DFT results

| compound | symmetry | system | experimental value | functional | remark | result |
|---|---|---|---|---|---|---|
| silver antimony disulfide (AgSbS2) | P2/c | - | AgSbS2 (miargyrite, monoclinic, Cc): band gap 1.72 eV (powder, diffuse reflectance spectroscopy) | HSE12 | - | calculated smallest direct gap 1.519 eV |
| LaSc4Cu5 | P4/mmm | - | - | r2SCAN meta-GGA | - | electrons per atom (filled shells, Cu 3d) 9.7; band centre from the Fermi level (filled shells, Cu 3d) -3.30 eV |
| Zr2Au6Zn | C2/m | - | - | r2SCAN meta-GGA | - | unscreened plasma energy of free electrons 3.62 eV; least unscreened plasma energy over polarisations 3.17 eV; lowest plasmon 11.86 eV; sunlight absorbed by an opaque piece 46 %; daylight through a 10 nm film 22 %; width of hyperbolic range 0.00 eV |
| PbMnC2O6 | R-3m | - | - | optB88-vdW | doubtful | hole mass (harmonic mean over directions) 1.669 m_e |
| Y6VO12 | R-3 | (21-34) slab, terminated by Y6VO12 over Y6VO12 | - | r2SCAN meta-GGA | - | outer atoms move out from slab middle (V) -0.42 Å |
| alpha-aluminum(III) oxide | - | nearest-neighbor Ti_Al–Zr_Al pair | - | PBE0 | - | transition level above valence band (+2/+1) 3.98 eV; transition level above valence band (+1/0) 5.44 eV; transition level above valence band (0/-1) 6.79 eV; transition level above valence band (-1/-2) 8.15 eV |
| Rb6K2Na3InAl4F24 | R-3m | - | - | r2SCAN meta-GGA | - | density 3.74 g/cm³; energy above competing phases 36 meV/atom; cohesive energy 4.54 eV/atom |
| Y3NbRu4 | P4/mmm | - | - | r2SCAN meta-GGA | - | lattice constant a 3.303 Å; lattice constant c 13.58 Å; density 8.566 g/cm³; mean distance to the nearest neighbour 2.832 Å; shortest distance between two atoms 2.751 Å |
| Sc6CP3 | P21/c | - | - | r2SCAN meta-GGA | - | field gradient Vzz (C) 0.56 ×10²¹ V/m²; field gradient's asymmetry (C) 0.91 |
| NbCu2 | I4/mmm | - | - | PET-OMat-S (machine-learned potential) | without LO-TO splitting | top optical phonon 211 cm-1 |
| LiV2O4 | Fd-3m | - | - | r2SCAN meta-GGA | - | net moment 0.43 μB/atom |
| amorphous Zr54La38Ba8 oxide | - | - | - | r²SCAN+rVV10 | a learned potential made the glass | electronic dielectric constant 4.31; static dielectric constant 22.9 |
| BaIn2Sn3 | P6/mmm | - | - | r2SCAN meta-GGA | - | energy of formation -0.21 eV/atom |
| Ba2SrO3 | P-3m1 | - | - | HSE06 hybrid DFT | - | electronic permittivity 3.60; refractive index 1.90; birefringence 0.000; reflectance below the gap 0.096; electronic polarisability 13.2 Å³ per formula unit |
| Li2Be2O3 | C2/c | - | - | r2SCAN meta-GGA | - | mean electron mass 0.74 m_e |
| ZrRuSi2 | Cmcm | (010) slab | - | r2SCAN meta-GGA | - | surface energy 1.41 J/m2 |